Sc has an electron affinity of 0.18 eV.

The electron affinity of Ti is 0.076 eV.

The measured electron affinity of V is 0.53 eV.

For Cr, the electron affinity is 0.68 eV.

Mn has no positive electron affinity: its atomic anion is unbound.

What is the electron affinity of Fe? It is 0.15 eV.